{"formula": "RbKWO4", "sg": "C2/m", "xc": "r²SCAN", "ε(0)": 6.9}
{"formula": "Al3Ag", "sg": "P4/mmm", "xc": "PBEsol", "density [g cm⁻³]": 4.823, "mean NN distance [Å]": 2.820, "a-axis length [Å]": 2.852, "c-axis length [Å]": 7.991, "average of the 12 shortest interatomic distances from the Al site [Å]": 2.850}
{"formula": "ordered Hf0.75Zr0.25Se2", "case": "2D slab, uniaxial Δa/a0 = +1.5%, with a the shortest lattice vector", "xc": "r²SCAN", "CBM effective mass [m0]": 0.37}
{"formula": "Cd3GaSb3", "sg": "Pnma", "xc": "r²SCAN+rVV10", "density [g cm⁻³]": 6.09, "formation energy ΔEcp relative to the most competing phases [meV/atom]": 70, "cohesive energy of the solid [eV atom⁻¹]": 2.24, "density of states at the Fermi energy [per eV per atom]": 0.13}
{"formula": "antifluorite Li2Te", "measured": "volume = 22.93 Å³/atom (diffraction)", "xc": "PBE+D3(BJ)", "cell volume per atom [A^3/atom]": 21.8}
{"formula": "Tm2MgPt2", "sg": "P4/mbm", "xc": "PBE", "remark": "4f moments left out", "net magnetization [μB per atom]": 0.00}
{"formula": "ordered Mg0.5Zn0.5S", "sg": "P4_12_12", "xc": "PBE", "formation energy from the elements [eV atom⁻¹]": -1.09}
{"formula": "Li3OsAl2", "sg": "P4/nmm", "xc": "r²SCAN", "shear modulus [GPa]": 32, "modulus of elasticity in tension [GPa]": 77}